Calculated properties

* Y3Zr7Ir4 [C2/m]: r²SCAN volume 22.4 Å3/atom
* BiF2O2Y [P-4m2, tetragonal]: r²SCAN average Bader volume of Y 12.3 Å³, average Bader volume of Bi 17.1 Å³, average Bader volume of O 15.4 Å³, average Bader volume of F 12.1 Å³
* GeLa2S [P4/mmm, tetragonal]: r2SCAN+rVV10 shear modulus G 41 GPa, Young's modulus (Y) 102 GPa
* Au3Zr5 [P4/mmm, tetragonal]: r²SCAN (remark: the magnetic order is undecided) max. atomic moment 0.51 μ_B, saturation magnetization 0.00 T, magnitude of the spin polarization at the Fermi level 0.00 %, energy change from FM to the most stable non-FM ordering -4 meV per magnetic atom
* RhTa [R-3m, rhombohedral]: GGA-PBEsol B0 239 GPa
* Ag2S6Ti2Zr [P-31m, trigonal]: r²SCAN net magnetic moment μ 0.00 Bohr magnetons per atom
* scheelite-type lutetium orthovanadate, -0.5% biaxial strain in the (110) plane: r2SCAN+D3(BJ)-ATM ε∞ (isotropic average) 4.864, long-wavelength index of refraction (isotropic average) 2.206
* Mo5V2 [C2/m, monoclinic]: r²SCAN interband part of Im ε(ω) at a photon energy of 3 eV 21, interband part of Im ε(ω) at a photon energy of 5 eV 17
* As4Ba2CdMg3 [C222, orthorhombic]: HSE06+D3 calculated energy gap 0.91 eV
* CP3Sc8Te3 [R-3m, rhombohedral]: r²SCAN interband part of Im ε(ω) at a photon energy of 0.5 eV 15, interband part of Im ε(ω) at a photon energy of 0.75 eV 5.0, interband part of Im ε(ω) at a photon energy of 1 eV 8.4, interband part of Im ε(ω) at a photon energy of 1.25 eV 6.9, interband part of Im ε(ω) at a photon energy of 1.5 eV 4.7, interband part of Im ε(ω) at a photon energy of 2 eV 6.1
* diamond cubic Si [Fd-3m], Sn on Si's site next to interstitial Si: HSE metastable transition level ε(+2/+1) measured from the VBM 0.74 eV, metastable transition level ε(+2/+1) measured down from the CBM 0.41 eV, metastable transition level ε(+1/0) measured from the VBM 0.73 eV, metastable donor ionization energy (+1/0) 0.41 eV
* α-quartz-type boron arsenate, mobile holes (h⁺): HSE06+SOC (remark: The holes are so heavy that they may hop rather than move in bands, which the calculation assumes) maximum power factor divided by relaxation time at 300 K 22 ×10¹⁰ W/(m K² s), maximum power factor divided by relaxation time at 600 K 22 ×10¹⁰ W/(m K² s), maximum power factor divided by relaxation time at 900 K 20 ×10¹⁰ W/(m K² s)
* Co3IrLa2P4 [P-4m2, tetragonal]: r2SCAN+SOC magneto-crystalline anisotropy energy density K_MCA 1.23 MJ/m³, magnetocrystalline anisotropy energy 1.2 meV per magnetic atom
* AuMoTaTi [P4/nmm, tetragonal]: r²SCAN ΔHf -0.25 eV atom⁻¹
* O8PbSn3 [Cmmm, orthorhombic], (1 0 0) surface: band alignment in G0W0 (on r2SCAN's bands) G0W0 ionization potential of the most stable surface 9.18 eV, surface electron affinity χ at the G_0W_0 level 6.94 eV
* Ir3Rh [I4/mmm, tetragonal]: MACE-MPA-0 (machine-learned potential) ΔHf -0.01 eV atom⁻¹
* Cu2V3 [I4/mmm, tetragonal], (0 0 1) surface, 13.7 Å film: r²SCAN electron work function 4.60 eV
* Fm-3m CdO(100) on P2/c MgWO4(11-1), fit 2: r2SCAN+rVV10 with HSE06 band edges VBM of the film relative to the substrate 1.18 eV, CBM of the film relative to the substrate -2.76 eV
* NaPmIn2I6 [R3]: r2SCAN+rVV10 (remark: 4f levels left out) distance to the convex hull 54 meV atom⁻¹, crystal density 4.54 g/cm³, SOC-corrected formation energy -1.089 eV atom⁻¹
* Au2Zn4Zr3 [C2/m, monoclinic], (0 0 1) surface, 21.0 Å film: HSE (remark: doubtful: it includes the strain energy of another functional's geometry) surface energy γ 1.42 J/m^2
* perovskite yttrium scandate, Mg_Sc defect: r2SCAN with HSE06 band edges zero-phonon line for electron capture in charge state 0 5.56 eV, relaxation energy for electron capture in charge state 0 1.10 eV, mean phonon energy of the q → q − 1 electron-capture transition with q = 0 52 meV, lower bound on the HR factor for electron capture at charge 0 21.2, classical energy barrier to non-radiative electron capture by the defect in charge state 0 4.54 eV, PL peak position for radiative electron capture by the 0 charge state 4.47 eV
* hafnium molybdate [C2/m, monoclinic]: vdW-DF3-opt2 crystal density 5.11 g/cm³, signed distance to the hull of all other phases (positive above) 17 meV atom⁻¹
* C18H10F4N2O5Zn [P-1, triclinic]: r2SCAN+rVV10 NN Zn–O separation 2.01 angstrom
* P63/mmc SrCuAs(10-12) on P63/mmc WSe2(0001), fit 2: r2SCAN+rVV10 work of separation 0.493 J/m^2, d_min (film–substrate) 2.86 angstrom, interface dipole -0.637 eV
* NiAs-type iron monoantimonide [P63/mmc, hexagonal]: r²SCAN crystal density 7.99 g/cm³, cohesive energy 3.52 eV atom⁻¹, D(EF) 0.511 per eV per atom [measured: density 8.05 g/cm³ (hexagonal, X-ray diffraction)]
* InAlSb2 [I-42d], Sb on Al's site: r2SCAN+rVV10 with HSE06 band edges number of singly occupied orbitals in the +2 charge state 0.00, number of singly occupied orbitals in the +1 charge state 1, number of singly occupied orbitals in the 0 charge state 0.00
* barium tungstate [P21/c, monoclinic], N_O defect, site 4e at 0.22 0.73 0.55, in the growth that favours it most: r2SCAN with HSE06 band edges defect formation energy of the +3 charge state for EF at the valence band edge -2.11 eV, defect formation energy of the +2 charge state for EF at the valence band edge -1.31 eV, defect formation energy of the +1 charge state for EF at the valence band edge 0.45 eV, defect formation energy of the 0 charge state for EF at the valence band edge 2.56 eV, defect formation energy of the -1 charge state for EF at the valence band edge 4.72 eV
* Zr2AgAu [P4mm]: r²SCAN (remark: metallic, and in good metals electrons carry most of the heat) Wiedemann–Franz electronic thermal conductivity at 300 K 44 W m-1 K-1, B/G 2.26, vl 4.47 km/s, transverse elastic wave velocity vt 2.36 km/s, Debye-averaged speed of sound 2.64 km/s, θ_Debye 289 K, minimum lattice thermal conductivity κ_min 0.70 W m-1 K-1
* BiBr6KNa2 [R3, rhombohedral], -0.8% biaxial strain in the (0001) plane: MACE-MPA-0 (machine-learned potential) lowest zone-center optical phonon frequency (negative if imaginary) 39.37 cm⁻¹
* Au4Ga4Mg5 [I4/m, tetragonal]: r²SCAN interband part of Im ε(ω) at a photon energy of 3 eV 8.2, interband part of Im ε(ω) at a photon energy of 5 eV 2.2
* AlGaO3 [Pmn21, orthorhombic]: DD-PBE0 calculated direct band gap 6.427 eV [measured: AlGaO3 (alloy, R-3c): band gap 6.45 eV (film, XPS energy-loss onset)]
* La6P2SbTe3 [C2/m, monoclinic]: r2SCAN+rVV10 volume 31.8 Å3/atom